Computed values

When Sr2CaO3 in Fddd is calculated with r2SCAN meta-GGA, the formation energy from the elements is -3.03 eV atom⁻¹.

We ran r2SCAN+U+rVV10 on C3H9Cl3MnN2O2 in Pca21 and found that its convex hull distance ΔE_hull is 128 meV atom⁻¹ and its crystallographic density D_x is 1.86 g/cm^3.

When La2Pd3P (lanthanum palladium phosphide) in Fmmm, #69 is calculated with r2SCAN meta-GGA, the absorptive part of the interband relative permittivity at 0.5 eV is 40, the absorptive part of the interband relative permittivity at 0.75 eV is 29, the absorptive part of the interband relative permittivity at 1 eV is 26, the absorptive part of the interband relative permittivity at 1.25 eV is 26, the absorptive part of the interband relative permittivity at 1.5 eV is 22 and the absorptive part of the interband relative permittivity at 2 eV is 16.

We ran r2SCAN meta-GGA on the (100) face of TaRuB (tantalum ruthenium boride) in Pmma, #51 and found that its surface energy per unit area is 3.12 J/m².

We ran r2SCAN meta-GGA on BaY4S6 (barium yttrium sulfide) in Cmcm, #63 and found that its 400–700 nm absorption cross section per volume of a sphere in water in the small-particle limit is 7.1 μm²/μm³ and its 700–1350 nm absorption cross section per volume of a sphere in water in the small-particle limit is 22 μm²/μm³.

We ran r2SCAN meta-GGA on Gd2ThP3 (gadolinium thorium phosphide) in Immm, #71 and found that its ρ × λ (worst axis) is 31.6 ×10⁻¹⁶ Ω m².

When I4/mmm Bi2O2Se(103) on Fm-3m GeTe(110) is calculated with r2SCAN+rVV10, the interfacial work of separation is 0.56 J/m² and the shortest interatomic distance across the interface is 1.92 angstrom.

We ran vdW-DF3-opt2 on NbTeSe4 in P2_1/c, #14 and found that its atomic volume is 26.2 Å^3/atom.

When rock-salt scandium monocarbide in Fm-3m, #225 is calculated with r2SCAN meta-GGA, the crystallographic density D_x is 3.69 g/cm^3, the energy relative to the most stable decomposition products is 345 meV atom⁻¹, the cohesive energy E_c is 6.07 eV atom⁻¹ and the DOS at E_F is 0.68 per eV per atom. Experimentally, it has a density of 3.59 g/cm³.

We ran r2SCAN meta-GGA on C40 chromium disilicide in P6_222, #180 and found that its lowest q = 0 optical phonon frequency ν_opt (minus sign if imaginary) is 209.4 cm^-1, its κ_l,avg (300 K) is 27.98 W m-1 K-1, its lattice contribution to the thermal conductivity normal to the c axis at 300 K is 25.02 W m-1 K-1, its lattice thermal conductivity in the c direction at 300 K is 33.89 W m-1 K-1 and its average κ_L at 300 K (isotopically pure) is 29.89 W m-1 K-1. In the lab, it shows a thermal conductivity of 6 W/(m K) (ceramic, 298 K, pressed and sintered), a thermal conductivity of 10.5 W/(m K) (single crystal, in the basal plane, 300 K, less the electrons' part) and a thermal conductivity of 14.5 W/(m K) (single crystal, along c, 300 K, less the electrons' part).

We ran r2SCAN meta-GGA on Hf4ZnC2P in P-6m2 and found that its reflectance at a wavelength of 450 nm is 39 %, its reflectance at a wavelength of 550 nm is 37 %, its reflectance at a wavelength of 633 nm is 29 % and its reflectance at a wavelength of 650 nm is 28 %.

We ran r2SCAN+rVV10 on C9H15NO8 in P21 and found that its number of electrons in occupied 2p states per C atom is 2.4, its DOS-weighted average of E − E_VBM over occupied C 2p states is -6.12 eV, its number of electrons in occupied 1s states per H atom is 0.5, its DOS-weighted average of E − E_VBM over occupied H 1s states is -6.29 eV, its number of electrons in occupied 2p states per O atom is 4.7 and its DOS-weighted average of E − E_VBM over occupied O 2p states is -4.46 eV.

We ran r2SCAN meta-GGA on Ca3Pt2P4 (calcium platinum phosphide) in C2/m, #12 and found that its stiffness matrix element C46 is -15.8 GPa.

When C6H5O3PSn in Cc is calculated with r2SCAN+rVV10 and r2SCAN (remark: signs depend on the cell's orientation), the piezoelectric constant e31 is -0.10 C m⁻², the piezoelectric constant e32 is 0.03 C m⁻², the piezoelectric constant e33 is -0.19 C m⁻² and the piezoelectric constant e35 is 0.02 C m⁻².

When BaSi2As2 in P4_2mc, #105 is calculated with r2SCAN meta-GGA, the temperature derivative of the valence band maximum energy at 300 K without thermal expansion is 0.00 meV/K, the fixed-lattice zero-point renormalisation of the valence band edge is 7 meV and the fixed-lattice ΔE_VBM(300 K) is 6 meV.

When AsP7S12 in P1, #1 is calculated with rVV10, the electron effective mass is 1.24 m_e.

When holes in CaBi2Ta2O9 in Cmc21 is calculated with r2SCAN with spin–orbit coupling (remark: The holes are so heavy that they may hop rather than move in bands, which the calculation assumes), the Seebeck coefficient at 300 K and a carrier concentration of 1e+18 cm⁻³ is 746 μV/K, the Seebeck coefficient at 300 K and a carrier concentration of 1e+19 cm⁻³ is 548 μV/K, the Seebeck coefficient at 300 K and a carrier concentration of 1e+20 cm⁻³ is 351 μV/K and the Seebeck coefficient at 300 K and a carrier concentration of 1e+21 cm⁻³ is 162 μV/K.

We ran r2SCAN+rVV10 on CuAsO4 in C2/m, #12 (at 300 K) and found that its median group speed of heat-carrying modes in the direction of poorest heat conduction is 1.2 km/s and its median relaxation time of heat-carrying phonons along the lowest-κ direction is 15 ps.

We ran r2SCAN meta-GGA on the V-Mo-Al compound VMo5Al2 in P-4m2, #115 and found that its ρ × λ (worst axis) is 23.2 ×10⁻¹⁶ Ω m².

When RhSiTe in P2_1/c, #14 is calculated with r2SCAN shifted to the HSE06 gap, the index of refraction along b at a wavelength of 589 nm is 4.59, the principal refractive index at 589 nm (21° from a) is 4.54 and the n(589 nm) at 46° from c is 5.17.

When Ga2Sn3Br8 (gallium tin bromide) in C2/m, #12 is calculated with r2SCAN+rVV10, the mean Ga Bader volume is 25.2 Å3, the mean Sn Bader volume is 24.0 Å3 and the mean Br Bader volume is 38.8 Å3.

When R-3m CaCN2(11-20) on P-3m1 La2O2S(01-11) is calculated with r2SCAN+rVV10, the interfacial work of separation is 0.73 J/m², the shortest interatomic distance across the interface is 2.22 angstrom and the interface dipole is -0.51 eV.

When electron transport in Ba(ClO3)2·H2O in C2/c, #15 is calculated with r2SCAN with spin–orbit coupling, the highest power factor normalised by the relaxation time at 300 K is 16 ×10¹⁰ W/(m K² s), the highest power factor normalised by the relaxation time at 600 K is 27 ×10¹⁰ W/(m K² s) and the highest power factor normalised by the relaxation time at 900 K is 32 ×10¹⁰ W/(m K² s).

When TiCl2F in Immm, #71 is calculated with r2SCAN+U+rVV10, the convex hull distance ΔE_hull is 0.0 meV atom⁻¹ and the crystallographic density D_x is 2.82 g/cm^3.